Q: What does r²SCAN+U+rVV10 give for Ag5Mn3Cl16 (Cm, #8)?
A: The energy above the hull (EAH) is 25 meV/atom, the DOS at EF is 0.34 per eV per atom, the bare linear specific-heat coefficient γb is 19.4 mJ/(mol K²) and the mass per unit volume is 3.79 g cm⁻³.

Experimentally, LuNi2B2C (I4/mmm) has a superconducting temperature of 17 K, an electron–phonon coupling constant of 1.14 (single crystal, by McMillan's formula, from Tc and the Debye temperature) and a Sommerfeld coefficient of 19.5 mJ/(mol K²) (single crystal).
Task: estimate the Eliashberg theory (on r²SCAN's linear response, with PBEsol's spin-orbit correction) result for LuNi2B2C (I4/mmm, #139) (spin-orbit: if heavy).
Answer: superconducting transition temperature from isotropic Eliashberg theory 19.9 K, r2SCAN superconducting critical temperature from the anisotropic Eliashberg equations with any spin–orbit coupling (SOC) correction applied 22.5 K, electron-phonon interaction constant λ 1.18, logarithmic average phonon frequency ω_log in r2SCAN, including any spin-orbit correction 22.7 meV, Sommerfeld constant from r2SCAN with any spin-orbit coupling correction included 17.99 mJ/(mol K²) and r2SCAN London penetration depth λL in the clean limit, including any SOC correction 62 nm

Q: What does DFT-r2SCAN give for Au5Zn4In (P4/mmm, #123)?
A: The energy above the hull (EAH) is 45 meV/atom, the cohesive energy is 2.74 eV per atom, the DOS at EF is 0.23 per eV per atom, the bare linear specific-heat coefficient γb is 5.5 mJ/(mol K²), the mass per unit volume is 13.68 g cm⁻³ and the energy of formation including the spin-orbit interaction is -0.200 eV per atom.

Q: What does DFT-r2SCAN give for Al3InP2As2 (Pmm2, #25)?
A: The softest optical mode frequency at q = 0 (negative if unstable) is 69.02 cm⁻¹, the coefficient of linear expansion at 300 K averaged over the three principal axes is 4.048 10⁻⁶/K, the thermodynamic Grüneisen parameter γth at 300 K is 0.601, the constant-pressure heat capacity at 300 K is 174.40 J/(mol K) and the entropy at 298.15 K is 210.00 J/(mol K).

Task: estimate the DFT-r2SCAN result for Sc3Ag9Zn2 (Immm, #71).
Answer: energy above the hull (EAH) 143 meV/atom, cohesive energy 3.00 eV per atom, DOS at EF 0.60 per eV per atom, bare linear specific-heat coefficient γb 19.9 mJ/(mol K²) and mass per unit volume 7.94 g cm⁻³

Q: What does DFT-r2SCAN give for FeOs2Be3 (P63/mmc, #194)?
A: The energy above the hull (EAH) is 119 meV/atom, the cohesive energy is 5.53 eV per atom, the DOS at EF is 0.67 per eV per atom, the bare linear specific-heat coefficient γb is 9.42 mJ/(mol K²), the mass per unit volume is 12.65 g cm⁻³ and the energy of formation including the spin-orbit interaction is -0.153 eV per atom.

Q: What does DFT-r2SCAN give for SrCa3Ag8 (R3m)?
A: The energy above the hull (EAH) is 53 meV/atom, the cohesive energy is 2.81 eV per atom, the DOS at EF is 0.52 per eV per atom, the bare linear specific-heat coefficient γb is 14.8 mJ/(mol K²) and the mass per unit volume is 6.56 g cm⁻³.

Q: What does DFT-r2SCAN give for Ba4CaCu3O9 (Pm-3n)?
A: The energy above the hull (EAH) is 15 meV/atom, the cohesive energy is 4.87 eV per atom, the DOS at EF is 0.25 per eV per atom, the bare linear specific-heat coefficient γb is 10.0 mJ/(mol K²) and the mass per unit volume is 5.87 g cm⁻³.